## Li2BeH4 (space group I41/a)
DFT-r2SCAN results
density: 0.62 g/cm³
cohesive energy: 2.64 eV/atom

## CaYbZnBiAs (space group #36)
DFT-HSE06 results
calculated least direct gap: 0.60 eV
density: 6.90 g/cm³
energy above competing phases: 1 meV/atom

## H2Sb2TiO6 (space group #164), with the lattice vectors of H2Sb2ZrO6
DFT-PBE results
hole mass (harmonic mean over directions): 2.198 m_e

## LiSbS2 (space group #141)
DFT-PBEsol results
density: 4.07 g/cm³
states at Fermi level: 0.03 per eV per atom

## Ca2Ti2Ni3Si3 (space group Pm)
DFT-PBE results
density: 3.95 g/cm³
energy above competing phases: 41 meV/atom
cohesive energy: 4.88 eV/atom
states at Fermi level: 0.59 per eV per atom

## HfN (hafnium nitride) (space group #194)
r²SCAN+rVV10 results
energy of formation: -2.0 eV per atom
observed: HfN (Fm-3m): formation enthalpy -373.6 kJ/mol (298 K, Kubaschewski thermochemical tables)

## rock-salt RbH
DFT-PBEsol results
bulk modulus: 12 GPa
observed: bulk modulus 10 GPa (powder, high-pressure X-ray diffraction)

## crystal of germanium grown at 900 °C with gallium impurities at a density of 10^19.85 cm⁻³
r²SCAN results
log10 of the holes per cm³: 19.85
acceptor level: 0.00847 eV
supersaturation: -0.778 eV

## Ta-V-Mn compound TaVMn (space group #74), double counting: fixed, kelvin: 600
PBEsol+DMFT at 600 K with a fixed double counting results
magnetic ions' share of the states at the poorer edge of the gap by DMFT, taken as 0 if there is no gap or a wide band sets it: 0.0 %
mean lasting moment of the Mn atoms by DMFT: 0.5 μB

## SrPtP (strontium platinum phosphide) (space group #194)
r²SCAN+rVV10 results
energy of formation: -1.2 eV per atom

## CrB2O4 (space group #14)
DFT-r2SCAN results
largest atomic moment: 3.12 μB
magnetisation: 0.00 T
lead of parallel spins over the best other order: -1 meV per magnetic atom

## TiMoC (titanium molybdenum carbide) (space group #156)
PET-OMat-S (machine-learned potential) results
remark: doubtful: the cell is unstable against strain in DFT
elastic constant C44: 65.48 GPa
Poisson's ratio (Hill average): 0.317
longitudinal speed of sound in a polycrystal: 6.934 km/s
transverse speed of sound in a polycrystal: 3.591 km/s
elastic Debye temperature: 513.2 K

## LiV4O4F (space group #11)
r²SCAN+rVV10 results
calculated band gap: 1.6 eV

## Sr2Ti3O8 (strontium titanium oxide) (space group #12)
an optimally tuned hybrid (PBE-based) results
tuned share of exact exchange at short range: 22.9 %
spread of the Wannier function that it's tuned on: 1.21 Å²

## BeAlCo2 (space group Fm-3m)
PW91 results
remark: doubtful
density of states within about 0.4 eV of the Fermi level: 0.519 states/eV per atom

## K16Si7O12 (space group P-43n)
r²SCAN with independent particles and HSE06's gap, at 589 nm results
birefringence at 589 nm, if that lies below the direct gap: 0.000
refractive index at 589 nm, if that lies below the direct gap: 2.03